DFT results

r2SCAN+rVV10 gives tetragonal In2S3(001) covered by tetragonal AlGaAs2(001) [zincblende (100)] a work of separation of 0.83 J/m², a shortest distance across of 2.46 Å and an interface dipole of 0.09 eV.
DFT-PBEsol predicts that Ge2TeS3 (No. 5) has an electron effective mass of 0.53 electron masses.
rVV10 predicts that nickel diselenide (No. 205) has a volume of 18.2 Å³ per atom. Experimentally, NiSe2 (Pa-3) has a volume of 17.67 Å³/atom (diffraction).
hybrid DFT (HSE06) gives Si5C3 (Amm2) (at 8 GPa) a calculated band gap of 0.00 eV.
DFT (r2SCAN) gives ScAg6Al6 (No. 71) a mean Bader basin volume (Sc) of 12.8 Å³, a mean Bader basin volume (Ag) of 22.6 Å³ and a mean Bader basin volume (Al) of 12.0 Å³.
DFT (r2SCAN) predicts that a neutral O vacancy in YSc2O4 (No. 62) (oxygen-rich environment) has a formation energy of 6.53 eV.
DFT (r2SCAN) gives SrTiIr2Al (No. 119) a mean Bader basin volume (Sr) of 17.3 Å³, a mean Bader basin volume (Ti) of 10.9 Å³, a mean Bader basin volume (Ir) of 30.9 Å³ and a mean Bader basin volume (Al) of 7.2 Å³.
revPBE gives anglesite (lead sulphate) (No. 62) a formation energy of -1.28 eV per atom. Experimentally, it has a formation enthalpy of -219.5 kcal/mol (single crystal, 298 K).
DFT (r2SCAN) gives Ba3ZnAl4 (No. 186) a volume of 29.2 Å³ per atom.
DFT (r2SCAN) predicts that SrMg6Ge2 (No. 123) has an interband ε2 (0.5 eV) of 36, an interband ε2 (0.75 eV) of 24, an interband ε2 (1 eV) of 37, an interband ε2 (1.25 eV) of 27, an interband ε2 (1.5 eV) of 27 and an interband ε2 (2 eV) of 31.
r2SCAN+U and HSE06 gives BiCrO4 (No. 63) (remark: has imaginary modes) a highest polar longitudinal frequency of 987 cm-1.
DFT (r2SCAN) gives Zr2TiNi4As4 (No. 6) an elastic constant (C46) of -3.5 GPa.
DFT (r2SCAN) predicts that Zr2Te3 (No. 148) has a magnetic moment of 0.00 μB per atom.
r2SCAN with HSE06 band edges predicts that substitutional N on the O site in La2O2(O2) (No. 12) (Wyckoff position 4i (0.43, 0, 0.57)) has an emission width at 300 K (hole capture at charge -1) of 0.69 eV.
DFT (r2SCAN) predicts that Zn2Ge3O8 (No. 212) has a nearest neighbours (Ge–O) of 1.82 Å and a nearest neighbours (Zn–O) of 1.94 Å.
DFT (r2SCAN) gives PuPd2Si2 (No. 139) an absorption of a small sphere in water (400 to 700 nm) of 24 μm²/μm³ and an absorption of a small sphere in water (700 to 1350 nm) of 6.1 μm²/μm³.
HSE06 + spin-orbit coupling predicts that p-type transport in Ba4BiInO8 (No. 65) has a highest power factor over relaxation time (300 K) of 8.6 ×10¹⁰ W/(m K² s), a highest power factor over relaxation time (600 K) of 17 ×10¹⁰ W/(m K² s) and a highest power factor over relaxation time (900 K) of 24 ×10¹⁰ W/(m K² s).
rVV10 gives C26H16O2 (No. 14) ((010) in-plane biaxial strain of +3%, no out-of-plane cell relaxation) an electron effective mass of 1.85 electron masses.
DFT (r2SCAN) predicts that PtAg5Au4 (P4/mmm) has a bulk modulus of 136 GPa.
GW (G0W0@r2SCAN) gives Ag2ZnScF7 (Imm2) a calculated least direct gap of 5.51 eV, a quasiparticle weight at valence top of 0.80, a quasiparticle weight at conduction bottom of 0.86, a calculated band gap with spin-orbit coupling of 5.35 eV and a calculated least direct gap with spin-orbit coupling of 5.44 eV.
r2SCAN+rVV10 predicts that TeS (P212121) has a calculated least direct gap of 1.23 eV and a calculated band gap with spin-orbit coupling of 0.97 eV.
DFT (r2SCAN) gives La2CoAgC (No. 123) (remark: The state that began with all its spins parallel has lost its moments, and lies 47 meV per spin above this order in r2SCAN, which is far less than parallel spins do in the model. So its spins don't follow the model, and none of these values can be relied on) a mean field temperature of 498 K, a Curie Weiss temperature of -401 K and a magnon bandwidth of 339 meV.
DFT (r2SCAN) predicts that CaScAlSiO6 (No. 5) has an elastic constant (C44) of 76.0 GPa, an elastic constant (C55) of 47.8 GPa, an elastic constant (C66) of 80.8 GPa, an elastic constant (C15) of 20.0 GPa, an elastic constant (C25) of 16.6 GPa and an elastic constant (C35) of 31.6 GPa.
r2SCAN+rVV10 gives zirconium triselenide (No. 11) (600 K) a lattice thermal conductivity of 2.1 W/(m K), an isotopically pure lattice thermal conductivity of 2.1 W/(m K), a lattice thermal conductivity in 100 nm grains of 1.6 W/(m K), a lattice thermal diffusivity of 1.2 mm²/s, an isochoric heat capacity of 1.70 MJ/(m³ K) and a heat capacity weighted anharmonic linewidth percent of frequency of 5.1.